First-principles data

- B19 IrMo, +1% (001) biaxial strain: PBEsol length of lattice vector a 4.453 angstrom, unit-cell edge length b 2.773 angstrom, c lattice constant 4.767 angstrom, mass per unit volume 16.26 g/cm3, average distance from each atom to its closest neighbor 2.723 angstrom, shortest Ir nearest-neighbour distance 2.723 angstrom; vs lab value: IrMo (Pmma): a = 4.429, b = 2.752, c = 4.804 Å (diffraction, on the paper's own axes)
- SnZr₃Te₈ (P6₃mc), neutral interstitial argon (Arᵢ), calculated in a cell of 24 atoms: r2SCAN maximum atomic displacement in the host lattice 0.482 angstrom
- Bi₂Sr₆PI₃ (C2/m): r²SCAN+rVV10 formation energy relative to the convex hull 18 meV per atom, cohesive energy 3.59 eV per atom, mass per unit volume 4.90 g/cm3, formation enthalpy with spin-orbit coupling -1.516 eV per atom
- Ga₂AlAu₃O₆ (C2/m), fixed Ag₃AlGa₂O₆ cell: MACE-MPA-0 (machine-learned potential) (remark: without LO-TO splitting) highest Γ-point phonon frequency 565 cm^-1
- BeIrAcN (P4/nmm): r2SCAN nitrogen electric field gradient (V_zz) -0.80 ×10²¹ V/m², N-site field-gradient asymmetry parameter 0.00, N NQCC (absolute value) 0.393 MHz, highest N NQR frequency 0.295 MHz
- Ca8NiAu2 (C2/m): r2SCAN imaginary dielectric function ε_2 (interband only) at 3 eV 2.8, imaginary dielectric function ε_2 (interband only) at 5 eV 2.8
- AlRuCrHf (F4̄3m): WC calculated E_g 0.00 eV
- CeRb₂O₃ (C2/m): r2SCAN hole band mass in a direction inclined at 18° to [100] 2.6 m_e, hole eff. mass (b direction) 5.0 m_e, hole eff. mass (18° from ab-plane normal) 5.9 m_e
- Ni2AuCd (P4/mmm), +0.5% uniaxial strain along [100]: LDA N(E) within ~0.2 eV of E_F 0.682 states/eV per atom, Fermi-surface average of v_F 3.663 10⁵ m/s, strain-induced change in total energy 0.059 meV per atom, axial stress under uniaxial loading (tensile positive) 0.341 GPa
- a-Al₂HfO₅, cobalt replacing aluminum (Co(Al)), site-averaged: HSE06 (remark: this method failed its lab check; a learned potential made the glass) effective Hubbard U in charge state 0 1.83 eV, effective Hubbard U in charge state -1 2.96 eV
- MgScTiCSn (Pmmm): HISS volume 16.6 Å3/atom
- BiSb₃ (P2/m): HSE06 with spin-orbit coupling HSE06+SOC band gap 0.00 eV, E_inv (HSE06, negative for inverted bands) -0.13 eV
- AlScO₃ (P2₁/m): r2SCAN volume 11.8 Å3/atom; vs lab value: AlScO3 (Pnma): volume = 9.30 Å³/atom (293 K, diffraction)
- (001) Rb₂SbF₅ surface (Cmcm), 10.2 Å thick film: HSE06 calculated direct gap E_g,dir 5.397 eV
- Pb₃SI₃Br (P2₁/m): r²SCAN+rVV10 Br NQCC (absolute value) 71.9 MHz, highest Br NQR frequency 36.0 MHz
- Ni₂ZrGe₃ (I4/mmm): r2SCAN 4p orbital population per Ge atom (occupied states) 2.9, normalized first moment of the occupied Ge 4p projected density of states about E_F -4.12 eV